Computed values

| Compound | Symmetry | Case | Method | Remark | Computed bandgap energy [eV] | measured |
|---|---|---|---|---|---|---|
| SnSi7 | P-4m2 | - | PBE0@PBE | - | 1.38 | - |
| Li6Ca3Mg2O8 | No. 166 | - | HSE | - | 6.21 | - |
| Na2GaAlSi2O8 | No. 81 | - | HSE | - | 6.32 | - |
| Zr2MnIrSi2 | No. 31 | - | r²SCAN | - | 0.00 | - |
| Ag3HgAsO4 | No. 1 | - | HSE | - | 1.94 | - |
| rock-salt SrO | No. 225 | at 6 GPa | HSE06@PBE | - | 5.00 | SrO (rocksalt, Fm-3m) at ambient pressure: band gap = 6.1 eV (powder, O K-edge XES and XAS) |
| MgO | - | - | GW (G0W0 from PBE) | - | 7.16 | band gap = 7.8 eV (rock-salt, approximate) |
| InCl3 | No. 193 | start: r²SCAN | GW (G0W0 from r²SCAN) | - | 6.09 | - |
| Li5Lu5Mg2O12 | No. 22 | - | DD-RSH-CAM with spin-orbit coupling | - | 7.69 | - |
| CaTiO3 | P4/mbm | - | DD-r²SCANH | - | 3.86 | CaTiO3 (Pnma): band gap = 3.6 eV (approximate) |
| ZrPtSi2 | Pmma | - | r²SCAN | - | 0.00 | - |
| Li2YAlO4 | No. 121 | - | HSE | - | 6.91 | - |
| BN | F-43m | +1% biaxial strain in the (111) plane, other dimensions held | HSE06@PBE | - | 5.81 | unstrained BN (cubic (zincblende), F-43m): band gap = 6.0 eV (indirect) |
| Mn3NiZnGa | No. 38 | - | r²SCAN | - | 0.00 | - |
| 2H-AlP | - | - | HSE06@PBE | - | 2.68 | AlP (zincblende, F-43m): band gap = 2.41 eV (298 K, indirect) |
| Mg2TaN3 | Cmc21 | - | r²SCAN | - | 3.42 | - |
| PbGeTeO6 | No. 149 | - | HSE | - | 3.50 | - |
| D022 NbAl3 | - | -1% uniaxial strain along [110] | GGA-PBEsol | - | 0.00 | unstrained NbAl3 (phase not stated): band gap = 0 eV (metallic, no gap) |
| hexagonal Na3Sb | P63/mmc | - | GW (G0W0 from PBE) | - | 1.04 | band gap = 1.1 eV (α) |
| As2Te2S | No. 5 | - | HSE | - | 0.24 | - |
| rutile-type SiO2 | - | +2% uniaxial strain along [110] | GLLB-SC | - | 8.44 | unstrained SiO2 (P42/mnm): optical gap = 8.75 eV (single crystal, 290 K, optical absorption threshold) |
| CdGeSb2Br4 | No. 156 | - | HSE06+D3 | - | 0.98 | - |
| PbPd2O6 | No. 162 | - | HSE | - | 2.21 | - |
| SrZnOSe | No. 186 | - | HSE | - | 3.19 | - |
| CsNaPdP2 | No. 63 | - | HSE06 with spin-orbit coupling | - | 1.39 | - |
| BaNd2FeO5 | No. 140 | - | r²SCAN+U | 4f levels left out | 2.09 | - |
| rhombohedral LaGaO3 | - | - | an optimally tuned hybrid with spin-orbit coupling | - | 6.00 | LaGaO3 (Pnma): band gap = 4.4 eV |
| NiNbTe5 | No. 63 | - | r²SCAN+rVV10 | - | 0.00 | - |
| Ta2NbN3 | No. 187 | - | DFT-LDA | - | 0.00 | - |
| ZnO | - | +1.2% biaxial strain in the (0001) plane | HSE06+D3(BJ) | - | 2.51 | unstrained ZnO (P63mc): band gap = 3.4 eV (0 K) |
| ordered Ta0.25Nb0.75B | No. 25 | - | r²SCAN | - | 0.00 | - |
| PdGa2S4 | No. 136 | - | r²SCAN+rVV10 | - | 1.87 | - |